First-principles data

As measured, Hg4SiS6 (Cc) has a volume of 22.96 Å³/atom (diffraction).
Q: What does r2SCAN+rVV10 give for Hg₄SiS₆ (Cc, monoclinic)?
A: The volume is 23.2 Å³/atom.

Q: What does r2SCAN+rVV10 give for Na3BiO4 (P2/c)?
A: The energy above competing phases is -89 meV/atom.

Q: What does PBEsol give for B₄PAsSb₂ (I4̄2m, tetragonal)?
A: The elastic constant C13 is 70.02 GPa, the elastic constant C33 is 244.3 GPa, the elastic constant C44 is 124.3 GPa, the Poisson's ratio (Hill average) is 0.170, the Vickers hardness (empirical estimate) is 16.10 GPa and the longitudinal speed of sound in a polycrystal is 7.046 km/s.

Q: What does r2SCAN give for TlCoMn₂O₆ (P3̄1m, trigonal)?
A: The computed band gap is 1.86 eV.

Q: What does r2SCAN+U give for FePtOsO₆ (P312, trigonal)?
A: The formation energy is -1.11 eV/atom.

Task: estimate the r2SCAN+D4 result for AsBr₂Cl₅ (P2₁, monoclinic).
Answer: magnetic moment 0.00 μB/atom

In experiments on Ga2Te5 (I4/m), the smallest direct gap is 1.36 eV (film, optical absorption corrected for scattering).
Task: estimate the r2SCAN+rVV10 result for Ga₂Te₅ (I4/m, tetragonal).
Answer: computed least direct gap 1.21 eV

Task: estimate the r2SCAN result for SrPb₂AuO₆ (Cmmm, orthorhombic).
Answer: spin polarisation of the current, negative for the minority spin 0.0 %